At the r²SCAN level, PdRhCoTa (space group Pmmm) shows a net magnetic moment of 0.0 μB/atom.
At the r²SCAN level, CoScY2Ca (space group P4/mmm) shows a net magnetic moment of 0.0 μB/atom.
At the TASK level, FeRh4 (space group R-3m) (at 4 GPa) (remark: doubtful: the run may have ended in a false, metastable or unconverged electronic or spin state) shows a net magnetic moment of 0.7 μB/atom.
According to MS-PBEl, Co2MnTi (space group P4/mmm) (remark: doubtful) has a net magnetic moment of 1.3 μB/atom.
According to r²SCAN, PtEu2BaO5 (space group P-4b2) has a net magnetic moment of 1.3 μB/atom.
At the r²SCAN level, Mn11Ge9N20 (space group I-4) shows a net magnetic moment of 0.1 μB/atom.
According to r²SCAN, Co3Zn10 (space group Fmm2) has a net magnetic moment of 0.3 μB/atom.
According to r²SCAN, MgSc2Y (space group P4/mmm) has a net magnetic moment of 0.0 μB/atom.
According to SCAN, Heusler MnCo2Si (space group Fm-3m) (+1.6% biaxial strain in the (001) plane, other dimensions held) has a net magnetic moment of 1.2 μB/atom. Measurements on unstrained MnCo2Si (Fm-3m) find a saturation moment per atom of 1.195 μB (single crystal, 5 K, SQUID magnetometry).
According to r²SCAN, SrBiNbO5 (space group Pca21) has a net magnetic moment of 0.0 μB/atom.